Cd2MgTe6Zn3 [#156] was studied in DFT-PBEsol, where its average volume per atom equals 30.9 Å3/atom.

Within r²SCAN+rVV10, O7Y3 [#8] is found to have an average volume per atom of 13.1 Å3/atom.

Cu8TiZn2 [#12] was studied in DFT-r2SCAN, where its average volume per atom equals 12.2 Å3/atom.

Within PET-OMat-S (machine-learned potential), MgCd3SeTe2S [Pm] is found to have an average volume per atom of 31.4 Å3/atom.

Within r²SCAN+rVV10, AsBa8Br4Sb3 [#166] is found to have an average volume per atom of 40.8 Å3/atom.

Ce3Ge7Ni2 [#65] was studied in DFT-r2SCAN, where its average volume per atom equals 19.1 Å3/atom.

K6OS2 [#164] was studied in DFT-PBEsol, where its average volume per atom equals 26.2 Å3/atom.

Mg3PtO2(BO3)2 [C2/m] was studied in DFT-r2SCAN, where its average volume per atom equals 9.8 Å3/atom.

lithium borocarbide (LiBC) [#109] was studied in DFT-r2SCAN, where its average volume per atom equals 6.8 Å3/atom.

α-C2SiTi3 (+2% isotropic strain within the (10-10) plane) was studied in DFT-PBEsol, where its average volume per atom equals 12.1 Å3/atom. Experimentally, unstrained C2SiTi3 (P63/mmc) has a volume of 12.06 Å³/atom (diffraction).

Within DFT-r2SCAN, La3O12Y5 [#1] is found to have an average volume per atom of 16.2 Å3/atom.

Mg8SnGe3 [Pm-3m] was studied in DFT-PBEsol, where its average volume per atom equals 22.4 Å3/atom.

Ca6Cu2Sn [#71] was studied in DFT-r2SCAN, where its average volume per atom equals 29.4 Å3/atom.

Within DFT-r2SCAN, YCo4Si2 [P42/mnm] is found to have an average volume per atom of 13.3 Å3/atom.

Within MACE-MPA-0 (machine-learned potential), PdS [P63/mmc] is found to have an average volume per atom of 16.7 Å3/atom. As measured, PdS (P42/m) has a volume of 17.07 Å³/atom (diffraction).

Mn3O10Sr4 [#64] was studied in r²SCAN+U, where its average volume per atom equals 12.6 Å3/atom. As measured, it has a volume of 12.58 Å³/atom (293 K, diffraction).